Q: What does r²SCAN give for pentaniobium trisilicide (space group I4/mcm) (+1.5% uniaxial strain along [100])?
A: The volume is 16.2 Å³ per atom.
In experiments on unstrained Nb5Si3 (I4/mcm), the volume is 15.91 Å³/atom (diffraction).

Q: What does r²SCAN give for Cd2Te3O8 (space group C2/c)?
A: The volume is 17.5 Å³ per atom.

Q: What does PET-OMat-S (machine-learned potential) give for the barium copper indium silicide BaCuInSi2 (space group I-4m2)?
A: The volume is 22.1 Å³ per atom.

Q: What does r2SCAN+SOC give for YCoAl2 (space group Cmcm) (+0.5% uniaxial strain along [100])?
A: The volume is 17.7 Å³ per atom.

Q: What does r²SCAN give for Rh2CrSi (space group I4/mmm)?
A: The volume is 13.0 Å³ per atom.

Task: estimate the r2SCAN+rVV10 result for the cesium cerium uranium selenide Cs4Ce3USe8 (space group R-3m).
Answer: volume 34.8 Å³ per atom

Task: estimate the PET-OMAD-S (machine-learned potential) result for the strontium magnesium tin selenide SrMgSn2Se4 (space group Cmmm) (+3% biaxial strain in the (100) plane).
Answer: volume 26.5 Å³ per atom

Task: estimate the GGA-PBEsol result for ordered Sr2Mg0.5Cd0.5PAs (space group Pm).
Answer: volume 27.4 Å³ per atom

Q: What does GGA-PBEsol give for BaSrCdAs2 (space group Cmc21) (-3% biaxial strain in the (001) plane)?
A: The volume is 28.6 Å³ per atom.

Q: What does BEEF-vdW give for Y4AsS3 (space group I4/mmm)?
A: The volume is 22.2 Å³ per atom.

Task: estimate the r²SCAN result for ordered Na0.2Li0.8F (space group C2/m).
Answer: volume 8.8 Å³ per atom

Task: estimate the r²SCAN result for the Sc-Ni-Ag compound Sc12Ni6Ag (space group Im-3).
Answer: volume 19.1 Å³ per atom

Q: What does r²SCAN give for La2Pd6Si (space group Immm)?
A: The volume is 18.8 Å³ per atom.

Task: estimate the GGA-PBEsol result for ordered FeNi6Al0.5Ga0.5 (space group I4/mmm).
Answer: volume 10.8 Å³ per atom

Q: What does r²SCAN give for the magnesium platinum oxide MgPt3O4 (space group Cmmm)?
A: The volume is 12.7 Å³ per atom.

Task: estimate the GGA-PBE result for A15 AlMo3.
Answer: volume 15.3 Å³ per atom